Simulation summary

Calculations on orthorhombic intermetallic TaNb2 (Cmcm) with DFT (PBEsol) yield an electronic density of states near the Fermi level (within about 0.2 eV) of 1.465 states/eV per atom.
With r2SCAN meta-GGA, we obtain for orthorhombic intermetallic SrSn4 (Imma) a computed E_gap with SO coupling of 0.00 eV. In experiments on SrSn4 (Cmcm), the band gap is 0 eV (a metal, no gap).
With r²SCAN shifted to the HSE06 gap, we obtain for monoclinic HfVO4F (C2/m) a photon energy hν at the 1 per micron onset of direct absorption of 4.57 eV, a computed absorption onset relative to the band gap of 0.28 eV, a photon energy hν at the 10 per micron onset of direct absorption of 4.72 eV, a direct contribution to the absorption coefficient at 589 nm of 0.00 per μm and a maximum theoretical PV efficiency for a 0.5-micrometer-thick absorber (direct absorption only) of 0.0 %.
Calculations on tetragonal La2Pd3GeSi4 (P-4m2) with r2SCAN meta-GGA yield a La 5d partial density of states at the Fermi level per eV per La atom of 0.44, a La 4f partial density of states at the Fermi level per eV per La atom of 0.097, a Pd 4d partial density of states at the Fermi level per eV per Pd atom of 0.20, a Ge 4s partial density of states at the Fermi level per eV per Ge atom of 0.064, a Ge 4p partial density of states at the Fermi level per eV per Ge atom of 0.15 and a Si 3p partial density of states at the Fermi level per eV per Si atom of 0.31.
With DFT (PBEsol), we obtain for monoclinic Ba2Bi2O2Te2S (C2/m) an isotropic aggregate VS of 1.822 km/s and a θD from the mean sound velocity of 200.3 K.
Calculations on the monoclinic hafnium cobalt phosphide Hf2CoP (10-1) surface (P2_1/m) (non-spin-polarized) with r2SCAN meta-GGA yield a work function φ of 3.3 eV.
Calculations on rhombohedral Cs4KLiFe2F12 (R-3m) with r²SCAN+U yield a B0 of 35 GPa.
With r²SCAN+rVV10, we obtain for triclinic C17H14ClFN2O (P-1) a zz component of the O electric-field-gradient tensor in its principal axis system of -14.9 ×10²¹ V/m², a quadrupole asymmetry parameter for oxygen of 0.23, a magnitude of the O quadrupole coupling constant of 9.22 MHz, a highest O NQR frequency of 2.74 MHz, a zz component of the Cl electric-field-gradient tensor in its principal axis system of 34.1 ×10²¹ V/m² and a quadrupole asymmetry parameter for chlorine of 0.12.
With r2SCAN meta-GGA, we obtain for CdZnSi2P4 (I-4) a root-mean-square displacement of Cd along one axis at 0 K of 0.042 Å, a root-mean-square displacement of Zn along one axis at 0 K of 0.047 Å, a root-mean-square displacement of Si along one axis at 0 K of 0.048 Å and a root-mean-square displacement of P along one axis at 0 K of 0.047 Å.
Calculations on monoclinic Y6SbSe5 (C2/m) with r²SCAN+rVV10 yield an electronic DOS at the Fermi energy of 0.43 per eV per atom.
With r²SCAN+U+rVV10 shifted to the HSE06 gap, we obtain for tetragonal cesium iron chloride Cs2FeCl4 (I4/mmm) a n∞ of 1.72, an ion-clamped dielectric constant of 2.97, an optical constant n at 589 nm of 1.75, a long-wavelength birefringence of 0.010, a birefringence value (Δn) at λ = 589 nm of 0.011 and a νd of 37.
With N12, we obtain for Y substituting for Mg in Mg2PN3 (Cmc21) (1 in 16) a net spin magnetisation per cell of 1 μB.